Calculated properties

Crystal & Space group & System & Theory & Bulk modulus [GPa] & experiment \\
\hline
Ni2P3Ti4 & No. 38 & - & r²SCAN & 187 & - \\
CoLa2NRh & No. 123 & - & r²SCAN & 109 & - \\
As3Bi2TeY6 & No. 12 & - & r2SCAN+rVV10 & 73 & - \\
Al10La2Pd & No. 139 & - & r²SCAN & 81 & - \\
MgAl2O4 spinel & Fd-3m & - & SevenNet-l3i5 (machine-learned potential) & 182 & bulk modulus 202 GPa (spinel, adiabatic) \\
BaBiNa & No. 189 & - & r2SCAN+rVV10 & 27 & - \\
B8NbV & No. 12 & - & PET-MAD-S 1.6 (machine-learned potential) & 255 & - \\
Ge2K2O7Zr & No. 15 & - & r²SCAN & 67 & - \\
Fe6Ge4HfSi2 & No. 191 & - & r²SCAN & 154 & - \\
VNi5 & Cmmm & - & PBEsol & 238 & - \\
zirconium pentatelluride (ZrTe5) & No. 63 & - & r2SCAN+rVV10 & 25 & - \\
CuPS & No. 62 & - & r²SCAN & 89 & - \\
PbPdZr & No. 216 & with the lattice vectors of TiPdPb & LDA & 189 & - \\
La2SnSe5 & Pbam & - & r2SCAN+rVV10 & 71 & - \\
Ag2LiNbSe4 & No. 111 & - & PET-OMat-S (machine-learned potential) & 15 & - \\
triphylite (LFP) & - & - & r2SCAN+U & 100 & bulk modulus 91.5 GPa (olivine, powder, equation of state) \\
C16H12CdCl2N4O2 & No. 15 & - & r2SCAN+rVV10 & 15 & - \\
Fe4Ni & No. 69 & - & r²SCAN & 181 & Fe0.8Ni0.2 (alloy, ε (hcp), P63/mmc): bulk modulus 171.8 GPa (high-pressure phase, extrapolated to zero pressure, diamond-anvil XRD) \\
Cu4MgNb & No. 216 & - & PBEsol & 146 & - \\
BaLaPd4Sn2 & No. 187 & - & r²SCAN & 66 & - \\
MgGa2SnN4 & Pc & - & r²SCAN & 163 & - \\
CsFRb2Te & No. 123 & - & SevenNet-l3i5 (machine-learned potential) & 15 & - \\
antiferroelectric orthorhombic lead hafnate & - & - & r²SCAN & 135 & bulk modulus 142 GPa (orthorhombic perovskite) \\
AlC2Cr4Ga & No. 187 & - & r²SCAN & 166 & - \\
Ca2Ti2SnO8 & C2/m & - & r²SCAN & 132 & - \\
Co2Ni4Si3 & No. 62 & - & r²SCAN & 224 & - \\
B6CrTa2 & No. 191 & - & r²SCAN & 274 & - \\
Y2ZrZn & P4mm & - & MACE-MPA-0 (machine-learned potential) & 51 & - \\
La2MgMoO6 & No. 14 & - & r2SCAN+U & 155 & - \\
C26H26O8 & No. 2 & - & r2SCAN+rVV10 & 13 & - \\
CsHf3N16ScZr8 & No. 164 & - & r²SCAN & 55 & - \\
V12AlSn3 & Pmmm & - & r²SCAN & 116 & - \\